The measured electron affinity of iridium is 1.56 eV. The electron affinity of the platinum atom is 2.13 eV. In the gas phase, gold has an electron affinity of 2.31 eV as a free atom. What is the electron affinity of mercury? It is zero or negative, since the atom doesn't bind an extra electron.